- SrGeO3 (Pm-3m, 298 K): Enthalpy of the pressure-induced transition of SrGeO3 from the walstromite form to the cubic perovskite, H(perovskite) minus H(walstromite) per mole of SrGeO3 at 298 K and ambient pressure (positive means the perovskite lies higher; uncertainty 5.8 kJ/mol): value (measured) 48.9 kJ/mol